| formula | unit cell volume [Å³], lab-measured |
|---|---|
| BaFe2Se3 (Pnma, 24 atoms per cell, 300 K, diffraction) | 605 |
| PH11C3NClO (P-1, Z = 2, 106 K, diffraction) | 357 |
| CO2 (cubic, Pa-3, Z = 4) | 180 |
| NH3 (cubic, P213, 16 atoms per cell, 77 K) | 131 |
| Th (β, bcc, Im-3m, 2 atoms per cell, above 1360 C) | 69 |
| BaFI (E0_1 type, P4/nmm, 6 atoms per cell) | 173 |
| Al4CN3O (Cmc21, 36 atoms per cell, 293 K, diffraction) | 445 |
| CaMn7O12 (R-3, hexagonal axes, 60 atoms per cell, 250 K, diffraction) | 600 |
| ZnS (9R, R3m, hexagonal axes, 18 atoms per cell) | 355 |
| Sm2GeB2O8 (Pbcn, Z = 4, 293 K, diffraction) | 567 |
| Nb3Sn (beta-W type, Pm-3n, Z = 2, polycrystal, X-ray diffraction) | 148 |
| In7Pt3 (Ir3Ge7 type, Im-3m, 40 atoms per cell) | 839 |